Experiment gives Nb2PC (P63/mmc, 8 atoms per cell, 293 K, powder XRD) a unit cell volume of 108.1 Å³.

Experiments find that MgO (rock salt, Fm-3m, Z = 4) has a unit cell volume of 74.67 Å³.